When dimorphite (As4S3) (Pnma) is calculated with r2SCAN+D3, the V/N is 26.5 Å^3/atom. When As4S3 (Pnma) is measured, the volume is 26.28 Å³/atom (diffraction).
When Cr$_{2}$AgSe$_{4}$ (Fd$\bar{3}$m) (absolute temperature 300 K) is calculated with r2SCAN meta-GGA, the cubic-to-harmonic force ratio in percent at classical thermal displacements is 20, the four-phonon share of heat-carrying phonon scattering in per cent is 10 and the percentage of lattice thermal conductivity from wave-like tunnelling is 4.
When Ga$_{4}$Au$_{8}$Ca (I4/mmm) is calculated with r2SCAN meta-GGA, the principal component of the electric field gradient at the calcium site is 2.12 ×10²¹ V/m², the (V$_{xx}$ − V$_{yy}$)/V$_{zz}$ at the Ca site is 0.00, the modulus of the calcium nuclear quadrupole coupling e²Qq/h is 2.09 MHz, the maximum calcium nuclear quadrupole resonance (NQR) frequency is 0.448 MHz, the principal component of the electric field gradient at the gallium site is 3.68 ×10²¹ V/m² and the (V$_{xx}$ − V$_{yy}$)/V$_{zz}$ at the Ga site is 0.28.
We ran r2SCAN+U, by a search for non-collinear orders on hexagonal InFeO$_{3}$ and found that its net magnetic moment (non-collinear calculation) is 0.00 μB per formula unit.
We ran DFT (PBEsol) on VNbTa$_{2}$N$_{4}$ (Pmm2) and found that its electronic density of states near the Fermi level (within about 0.4 eV) is 0.140 states/eV per atom.
We ran r2SCAN meta-GGA on La2(CN2)3 (C2/m) and found that its average vibrational frequency of the lanthanum atoms is 128 cm^-1, its average vibrational frequency of the carbon atoms is 852 cm^-1 and its average vibrational frequency of the nitrogen atoms is 552 cm^-1.
We ran r2SCAN meta-GGA on MgBa$_{2}$O$_{2}$Cl$_{2}$ (I4/mmm) and found that its V/N is 20.4 Å^3/atom.
We ran PET-OMat-S (machine-learned potential) on Ga$_{3}$Co$_{2}$Mn (P4/mmm) (P = 4 GPa) and found that its V/N is 12.1 Å^3/atom.
When Ti2W2Mn (I4/mmm) is calculated with r2SCAN + SOC, the magnetocrystalline anisotropy K is 0.98 MJ/m³, the anisotropy energy E$_{ani}$ is 0.48 meV per magnetic atom, the μ₀H_a is 9.1 T, the magnetic hardness parameter κ is 4.08, the theoretical maximum energy product is 15 kJ/m³ and the spin-only saturation magnetization μ₀M_s is 0.27 T.
When the complex formed by an Y vacancy defect and a F substitutional on O (Vac$_{\mathrm{Y}}$–F$_{\mathrm{O}}$) in cubic Y$_{2}$O$_{3}$ is calculated with PBE0, the E$_{bind}$ (F$_{\mathrm{O}}^{+}$ + Vac$_{\mathrm{Y}}^{3-}$ -> (F$_{\mathrm{O}}$–Vac$_{\mathrm{Y}}$)$^{2-}$, > 0 is attractive) is 1.50 eV.
When CrFeCo6 (P-6m2) is calculated with r2SCAN + SOC, the chromium orbital moment m$_{orb}$ for S ∥ a is -0.008 Bohr magnetons.
When AgKF$_{6}$ (R$\bar{3}$m) is calculated with DFT-LDA, the elastic constant C$_{33}$ is 86.04 GPa, the elastic constant C$_{44}$ is 4.11 GPa, the isotropic Poisson ratio (VRH) is 0.370, the polycrystalline longitudinal sound velocity is 3.661 km s⁻¹, the v$_{t}$ (polycrystal) is 1.663 km s⁻¹ and the elastic Debye temperature θ$_{D}$ is 236.9 K.